With PBE+D3(BJ), we obtain for a sheet of YCBr (C2/m) (2 layers) a cleavage energy of 0.3 J/m2.

With r²SCAN+D4, we obtain for orthorhombic HgCdAsBr (Pmma) a holes' least distance to the next band, among the states near their edge of 0.00 eV, a hole mass in the lightest direction of 0.19 mₑ, a hole mass in the heaviest direction of 9.37 mₑ, a holes' distance to the next band at their edge of 0.17 eV and a mean mass of the heavier carrier of 0.52 mₑ.

Calculations on the monoclinic GaAl2As2P(010) surface (Cm) (8.0-Å-thick slab) with MS2 yield a calculated smallest direct gap of 1.732 eV.

With r2SCAN, we obtain for orthorhombic Hf2ZnN (Cmcm) a density of 12.11 g/cm³, a cohesive energy of 5.84 eV/atom and a states at Fermi level of 0.393 per eV per atom.

With HSE06, we obtain for β-AgAlO2 a calculated least direct gap of 2.64 eV.

With PBEsol, we obtain for NiAs-type ScTe (under uniaxial strain of +2.4% in the [0001] direction, other dimensions fixed) a density of states within about 0.2 eV of the Fermi level of 0.835 states/eV per atom, a mean Fermi velocity of 3.281 10⁵ m/s, a Drude plasma energy (mean over directions) of 3.211 eV, a Drude plasma energy (in the basal plane) of 2.971 eV, a Drude plasma energy (along c) of 3.644 eV and a resistivity times mean free path, ρλ (mean over directions) of 16.90 10⁻¹⁶ Ω m².

In experiments on TiNi2Sn (Fm-3m), the volume is 14.11 Å³/atom (diffraction). With LDA, we obtain for TiNi2Sn (Fm-3m) a volume of 13 Å³/atom.

Calculations on orthorhombic CsRbO (Pnma) with r2SCAN yield a density of 4.50 g/cm³ and a cohesive energy of 2.50 eV/atom.

With r2SCAN, we obtain for ScCo (Pm-3m) a formation energy of -0.3 eV/atom.

With r2SCAN, we obtain for LiNO3 (R-3c) an electronic permittivity of 2.59.

With PBE, we obtain for rhombohedral Ga2Zr3N4 (R-3m) a calculated band gap of 0.0 eV.

With r²SCAN+rVV10, we obtain for orthorhombic KCdHfF7 (Cmcm) a density of 4.98 g/cm³, an energy above competing phases of 29 meV/atom and a cohesive energy of 4.98 eV/atom.

With HSE06, we obtain for monoclinic Cu2TiO3 (Cm) a formation energy of -1.8 eV/atom.

Calculations on LiBiOF2 (P4/nmm) with HSE06 yield a calculated least direct gap of 4.98 eV.

With r2SCAN, we obtain for hexagonal NaC8 (P6/mmm) a highest vibration at Γ, without the longitudinal shift of 1347 cm⁻¹, a lowest optical vibration of 116 cm⁻¹ and a root-mean-square frequency of the vibrations of 904 cm⁻¹.

With r2SCAN, we obtain for orthorhombic ZrSn2 (Fddd) a volume of 23 Å³/atom.